[PBEsol] orthorhombic scandium silicide ScSi₂ in #63: volume = 16.2 Å³ per atom [experimental value: ScSi2 (P6/mmm): volume = 14.97 Å³/atom (diffraction)]
[PBEsol] tetragonal scandium platinum antimonide ScPt₅Sb in #123: volume = 17.0 Å³ per atom
[r2SCAN] orthorhombic thorium rhodium boride Th₂RhB₁₀ in #55: volume = 10.6 Å³ per atom
[r²SCAN+U] Sr2MnAsO6 in I4/m: volume = 11.5 Å³ per atom
[HSE06] orthorhombic yttrium tantalum oxide YTaO₄ in #36: volume = 13.2 Å³ per atom [experimental value: YTaO4 (P2/c): volume = 12.25 Å³/atom (diffraction)]
[r2SCAN] α-quartz-type AlPO₄: volume = 12.9 Å³ per atom [experimental value: volume = 12.88 Å³/atom (298 K, diffraction)]
[PET-OMat-S (machine-learned potential)] monoclinic ordered In₀.₂₅Al₀.₇₅Sb in #8: volume = 31.7 Å³ per atom
[r2SCAN] LaCu11Ga in C2/m: volume = 13.6 Å³ per atom
[r2SCAN] monoclinic intermetallic CaAu₈Ga₂ in #12: volume = 18.4 Å³ per atom
[rVV10] monoclinic C₁₄H₁₂F₄At₂N₂ in #14: volume = 11.9 Å³ per atom
[PBEsol] monoclinic iron aluminum silicide Fe₈Al₂Si in #12: volume = 10.9 Å³ per atom
[LDA] orthorhombic ordered Cs₀.₅Rb₁.₅SbF₅ in #38: volume = 18.1 Å³ per atom
[r²SCAN+D3(BJ)] rhombohedral YZnNS in #166: volume = 17.4 Å³ per atom
[r2SCAN] orthorhombic aluminum hafnium nitride Al₂HfN₃ in #36: volume = 11.5 Å³ per atom
[PBEsol] Ag3P in Pmmn: volume = 16.3 Å³ per atom
[r²SCAN-L] tetragonal copper mercury tin sulfide Cu₂HgSnS₄ in #121, under biaxial strain of -3% in the (001) plane: volume = 21.2 Å³ per atom